In experiments on Cr2S3 (phase not stated), the band gap is 0.9 eV (n-type). At the DFT (r2SCAN) level, Cr₂S₃ (C2/m, #12) shows a calculated band gap of 0.5 eV.
According to rev-vdW-DF2, a 2D sheet of PtZnO₂ (P4/nmm, #129) (2 layers thick) has a cleavage energy of 0.5 J/m².
At the hybrid DFT (HSE06) level, SrIn₂P₂ (P6₃/mmc, #194) shows a calculated least direct gap of 1.02 eV.
According to r²SCAN+rVV10, FeSn₃O₃N (Imm2, #44) has a largest atomic moment of 2.91 μB, a magnetisation of 0.00 T and a lead of parallel spins over the best other order of -4 meV per magnetic atom.
At the DFT-PBEsol level, Y₂Ti₂O₅Te₂ (I4/mmm, #139) (at 4 GPa) shows a calculated band gap of 0.0 eV.
As measured, unstrained Mg (hcp, P63/mmc) has a highest zone-centre phonon of 7.23 THz (290 K, Γ3+ mode, from force-constant fit to measured phonon data). According to PET-OMAD-S (machine-learned potential), alpha-Mg (biaxially strained by +4.5% in the (10-10) plane) (remark: without LO-TO splitting) has a highest zone-center phonon of 207 cm⁻¹.
According to DFT (r2SCAN), VNiP (Pnma, #62) has a bulk modulus of 227 GPa.
At the DFT-PBEsol level, NaAlS2 (I4/mcm) shows a static dielectric constant of 11.
According to PET-MAD-S 1.6 (machine-learned potential), BN (F-43m) (-2% biaxial strain in the (110) plane) has an energy relative to the unstrained cell of 14.91 meV/atom and a mean in-plane stress, positive in tension of -21.04 GPa.
At the r²SCAN+rVV10 level, KInSnTe₄ (Immm, #71) shows a volume of 33 Å³ per atom.
Experimentally, Pb2O(CO3) (P212121) has a volume of 15.43 Å³/atom (diffraction). According to r²SCAN+rVV10, Pb₂O(CO₃) (C2/m, #12) has a volume of 15 Å³ per atom.
At the PBE+D3(BJ) level, a 2D sheet of ZnAl₂P₂I₂ (Fmm2, #42) (2 layers thick) shows a cleavage energy of 0.3 J/m².
According to r²SCAN+rVV10 with independent particles and G0W0's gap, Nb₂TeSI₂ (Imm2, #44) (gap: G0W0, wavelength: 1064, thickness: 500) has an electronic permittivity by independent particles of 11.68.
Experimentally, GaN (P63mc) at ambient pressure has a shear modulus of 118 GPa, a Young's modulus of 308 GPa (single crystal) and a C12 of 145 GPa (298 K). Experimentally, GaN (wurtzite, P63mc) at ambient pressure has a C11 of 390 GPa (single crystal, bulk) and a C13 of 106 GPa. According to DFT-PBEsol, GaN (at 9 GPa) has a shear modulus (Hill average) of 107.3 GPa, a Young's modulus (Hill average) of 278.3 GPa, an elastic constant C11 of 384.1 GPa, an elastic constant C12 of 169.2 GPa and an elastic constant C13 of 129.8 GPa.
At the PET-OMAD-S+D3(BJ) (machine-learned potential) level, wurtzite GeC (P6₃mc, #186) (at 3 GPa) shows a mean lattice thermal conductivity at 300 K of 277.9 W/(m K), a lattice thermal conductivity across the c axis at 300 K of 285.8 W/(m K), a lattice thermal conductivity along the c axis at 300 K of 262.2 W/(m K) and a mean lattice thermal conductivity at 300 K with a single isotope of each element of 963.1 W/(m K).
According to hybrid DFT (HSE06), GeH₂Br₂ (C2/c, #15) has a calculated least direct gap of 5.21 eV.